Formula; Space group; System; Functional; Remark; Result; measured
RbLaSeS; R3m; -; hybrid DFT (HSE06); -; calculated E_gap 3.15 eV; -
triclinic AgMg(CO3)2; No. 2; -; DFT (r2SCAN); -; "average Bader volume of Ag 15.3 Å³; average Bader volume of Mg 4.7 Å³; average Bader volume of C 2.9 Å³; average Bader volume of O 13.0 Å³"; -
Ba2Nb2O7; C2/m; -; DFT (r2SCAN); -; bulk modulus 51 GPa; -
BaCa2Pt2; I4/mmm; -; DFT (r2SCAN); -; "reflectance at 450 nm 31 %; reflectance at 550 nm 41 %; reflectance at 633 nm 41 %; reflectance at 650 nm 42 %"; -
P2/c MgWO4(010) on P3221 SiO2(10-11), fit 2; -; -; r²SCAN+rVV10 with HSE06 band edges; -; "valence band step from SiO2 to MgWO4 -0.0790 eV; conduction band step from SiO2 to MgWO4 -3.13 eV"; -
orthorhombic PdCuZn3; No. 62; -; DFT (r2SCAN); -; "magnitude of the Cu quadrupole coupling constant 10.5 MHz; maximum copper nuclear quadrupole resonance (NQR) frequency 5.28 MHz"; -
tetragonal Ca2ThSi8O20; No. 97; -; DFT (r2SCAN); -; "average vibrational frequency of the calcium atoms 213 cm-1; average vibrational frequency of the thorium atoms 132 cm-1; average vibrational frequency of the silicon atoms 605 cm-1; average vibrational frequency of the oxygen atoms 505 cm-1"; -
triclinic K2Ca4USi4O16; No. 2; -; hybrid DFT (HSE06); -; calculated E_gap 4.01 eV; -
tetragonal Mg2HgCdSe4; No. 121; n-type conduction; HSE06+SOC; -; "highest power factor normalised by the relaxation time at 300 K 1.6 ×10¹⁰ W/(m K² s); highest power factor normalised by the relaxation time at 600 K 4.3 ×10¹⁰ W/(m K² s); highest power factor normalised by the relaxation time at 900 K 7.8 ×10¹⁰ W/(m K² s)"; -
hexagonal NdHg2; No. 191; -; DFT (r2SCAN); -; "unscreened free-electron (Drude) plasma energy 5.13 eV; lowest principal unscreened plasma frequency 4.42 eV; lowest-energy plasmon 6.86 eV; plasmonic figure of merit −ε′/ε″ at 633 nm 0.21; solar absorptance at zero transmittance 41 %; VLT (10 nm film) 27 %"; -
pyrite platinum diphosphide; -; n-type conduction; HSE06+SOC; -; "S at carrier concentration 1e+18 cm⁻³ and T = 900 K -778 μV K⁻¹; S at carrier concentration 1e+19 cm⁻³ and T = 900 K -580 μV K⁻¹; S at carrier concentration 1e+20 cm⁻³ and T = 900 K -386 μV K⁻¹; S at carrier concentration 1e+21 cm⁻³ and T = 900 K -212 μV K⁻¹"; -
cubic NiMo; No. 221; -; hybrid DFT (HSE06); -; calculated E_gap 0.00 eV; -
AlInP2 (100) [zincblende (110)]/YScO3 (001) stack; -; -; r²SCAN+rVV10; -; "separation work 2.09 J m⁻²; shortest interatomic distance across the interface 1.79 angstrom; interface dipole Δ 1.55 eV"; -
Ba2CoSi2O7; C2/c; at 300 K; r²SCAN+U; -; "intragranular κ_lat along the a axis (grain size 100 nm) 2.5 W m⁻¹ K⁻¹; intragrain lattice thermal conductivity along b for a grain size of 100 nm 1.6 W m⁻¹ K⁻¹; lattice thermal conductivity along the c axis within a single 100 nm grain 2.5 W m⁻¹ K⁻¹"; -
orthorhombic V2WPd; No. 65; -; DFT (r2SCAN); -; cell volume per atom 14.5 Å³ per atom; -
clerite (MnSb2S4); -; temp. 300 K; DFT (r2SCAN); -; "κ-weighted median phonon group velocity for transport along the least conductive direction 1.3 km s⁻¹; median phonon lifetime (heat-carrying modes, minimum-κ direction) 32 ps"; -
amorphous Ga0.74Zn0.26O1.37; -; -; r²SCAN with HSE06's shift; a learned potential made the glass; real part of the refractive index at 633 nm 1.906; -
skutterudite iridium triphosphide; -; -; HSE06+SOC; -; "thermoelectric power of the undoped crystal at 600 K 408 μV K⁻¹; thermoelectric power of the undoped crystal at 900 K 276 μV K⁻¹"; -
TaSbO4; Cc; -; G0W0 with spin-orbit coupling; -; calculated E_gap 4.19 eV; TaSbO4 (Pna21): band gap = 3.7 eV (powder, diffuse reflectance)
tetragonal Ag2ZnPbS4; No. 82; (001)-plane biaxial strain: -1.5%, cell clamped out of plane; DFT (PBEsol); -; lowest optical-branch frequency at the BZ center (negative for an imaginary mode) 26.49 cm-1; -
Y2LaNi; P4mm; -; PET-OMat-S (machine-learned potential); -; E_f -0.12 eV atom⁻¹; -
orthorhombic sodium monophosphide; No. 19; Si-for-P substitution (SiP), crystallographic site 4a located at 0.15, 0.18, 0.12; DD-RSH-CAM; -; "(+/0) donor level above the valence band 0.40 eV; donor ionization energy (+/0) 1.40 eV; acceptor ionization energy (0/-) 0.80 eV; (0/-) acceptor level below the conduction band 0.99 eV"; -
Ga7AlAs8; F-43m; Al migration by the vacancy mechanism, charge: 3, path: the easiest; HSE06 on a learned potential's paths; -; activation energy for migration solely on the moving element's own sublattice 5.05 eV; -
tetragonal Cu2BeBr4; No. 121; -; r²SCAN shifted to the HSE06 gap; -; "ordinary refractive index at 589 nm 1.99; index of refraction for c-polarized light (589 nm) 1.97"; -